When Cs₃TlMn₂Br₈ (space group #164) is calculated with r2SCAN+U+rVV10, the volume is 39 Å3/atom.
We ran PBEsol on Rb₂AgRhF₆ (space group #225) and found that its volume is 16 Å3/atom.
We ran HISS on Zr₄Sc₂C₃ (space group #12) and found that its volume is 17 Å3/atom.
When Ti₆In₂ON (space group #225) is calculated with MACE-MPA-0 (machine-learned potential), the volume is 15 Å3/atom.
We ran PBEsol on ordered Ga₀.₇₅Al₀.₂₅Sb₀.₂₅As₀.₇₅ (space group #6) and found that its volume is 24 Å3/atom.
When MoCo (space group #123) is calculated with BEEF-vdW, the volume is 13 Å3/atom.
We ran r2SCAN on a random alloy of Ti0.5Zr0.5 (space group P63/mmc) and found that its volume is 20 Å3/atom.
As measured, CO2 (Pa-3) at ambient pressure has a volume of 14.82 Å³/atom (150 K, diffraction). We ran PET-MAD-S 1.6+D3(BJ) (machine-learned potential) on CO₂ (space group #136) (at 1.5 GPa) and found that its volume is 13 Å3/atom.
We ran r2SCAN+rVV10 on TlCeHgTe3 (space group Cmcm) and found that its volume is 34 Å3/atom.
When Zn₂Pb₂Bi₃As (space group #5) is calculated with HSEsol+SOC, the volume is 33 Å3/atom.
We ran r2SCAN+SOC on Ti₄P₅ (space group #87) and found that its volume is 17 Å3/atom.
Measurements on BaNiO2 (Cmcm) find a volume of 15.58 Å³/atom (diffraction). When BaNiO₂ (space group #63) is calculated with r2SCAN, the volume is 16 Å3/atom.
We ran r2SCAN on BaSc2Se4 (space group Fd-3m) and found that its volume is 31 Å3/atom.
When HfZrZn4 (space group F-43m) is calculated with r2SCAN, the volume is 16 Å3/atom.
Experimentally, UFe3B2 (P6/mmm) has a volume of 11.04 Å³/atom (diffraction). When UFe₃B₂ (space group #191) is calculated with CHGNet 0.3.0 (machine-learned potential), the volume is 11 Å3/atom.
Experimentally, C3S8 (P-1) at ambient pressure has a volume of 20.98 Å³/atom (diffraction). We ran r2SCAN+rVV10 on C₃S₈ (space group #2) (at 4.5 GPa) and found that its volume is 17 Å3/atom.